Simulation summary

r2SCAN meta-GGA predicts that La2PdPt (space group Amm2) has an EFG tensor eigenvalue Vzz for Pd of 5.51 ×10²¹ V/m², a (Vxx − Vyy)/Vzz at the Pd site of 0.64, a Pd NQCC (absolute value) of 88.0 MHz and a position of the highest-frequency peak in the palladium NQR spectrum of 24.7 MHz.
r²SCAN with HSE06 band edges predicts that a N-on-O substitution in orthorhombic LaTaO4 (space group Cmc21) (site 4a at 0 0.47 0.39) (remark: The perfect crystal gains by a distortion that a defect or a carrier set off in another calculation, so it is probably unstable at 0 K, and these numbers are for the undistorted form) has an unpaired electron number in the q = +3 state of 0.00, an unpaired electron number in the q = +2 state of 1, an unpaired electron number in the q = +1 state of 0.00 and an unpaired electron number in the q = -1 state of 0.00.
r2SCAN meta-GGA predicts that rhombohedral CuSn2SeS3 (space group R-3m) has a hyperbolic window width of 0.00 eV and a mean interband ε″ (800–2500 nm) of 1.7.
r²SCAN+rVV10 predicts that rhombohedral Na2HfI6 (space group R-3) has a calculated direct band gap of 2.52 eV and a calculated E_gap with SO coupling of 2.15 eV.
HSE06 hybrid DFT gives L12 Ni3Fe (space group Pm-3m) a bulk modulus B of 181 GPa.
r²SCAN+D4 gives tetragonal LaAuO (space group P4/nmm) an average volume per atom of 20.4 Å3/atom.
r²SCAN with spin–orbit coupling gives holes in BaGe2F6 (space group C2/c) a maximum PF/τ at room temperature of 6.7 ×10¹⁰ W/(m K² s), a maximum PF/τ at 600 K of 11 ×10¹⁰ W/(m K² s) and a maximum PF/τ at 900 K of 13 ×10¹⁰ W/(m K² s).
r2SCAN meta-GGA gives MgZn3Sb3 (space group R-3) an E_form of -0.13 eV atom⁻¹.
r²SCAN+rVV10 predicts that SrZnO2 (space group Pnma) has an average volume per atom of 13.6 Å3/atom. Measurements on it find a volume of 13.90 Å³/atom (diffraction).
r²SCAN+rVV10 with HSE06 band edges predicts that P-3c1 Mg4Ta2O9(0001) on P63/mmc LiNbO2(0001) has a valence-band edge of Mg4Ta2O9 above that of LiNbO2 of -3.16 eV and a conduction-band edge of Mg4Ta2O9 above that of LiNbO2 of 0.37 eV.
r2SCAN meta-GGA gives tetragonal CuHgBeGaTe4 (space group I-4) a magnetic moment of 0.00 μB per atom.
r2SCAN meta-GGA predicts that hexagonal Zr3Mn2In3 (space group P-62m) has an elastic modulus c11 of 159 GPa, an elastic modulus c12 of 51.6 GPa, an elastic modulus c13 of 70.6 GPa, an elastic modulus c33 of 125 GPa and an elastic modulus c44 of 67.8 GPa.
DFT (PBEsol) predicts that tetragonal LaZrTaO6 (space group P42nm) has a lowest Γ-point phonon frequency excluding acoustic modes (imaginary reported as negative) of -42.39 1/cm, a mean clamped-ion dielectric constant of 5.074, a zero-frequency electronic refractive index (directional average) of 2.252 and an optical anisotropy Δn (ne − no) of 0.061.
PBEsol with spin–orbit coupling predicts that tetragonal HfCuSi2 (space group P4/nmm) has an energy below which phonons contribute half of the electrical resistivity at 77 K of 15 meV.
r²SCAN+rVV10 gives 1T-ZrS2 an αV/3 at room temperature of 13.3 ×10⁻⁶ K⁻¹, a coefficient of thermal expansion at room temperature in the full quasiharmonic approximation of 15.0 ×10⁻⁶ K⁻¹, a Grüneisen parameter γ at room temperature of 0.69, a thermal pressure coefficient at room temperature of 1.1 MPa/K, a zero-point volume expansion of 0.49 % of volume and an average atomic volume at room temperature of 23.16 Å3/atom. When ZrS2 (P-3m1) is measured, the linear thermal expansion coefficient is 11.7 10⁻⁶/K (300 to 1273 K).
r2SCAN meta-GGA gives monoclinic PdPt5Zn6 (space group P2/m) an interband contribution to ε2 at 3 eV of 10 and an interband contribution to ε2 at 5 eV of 6.7.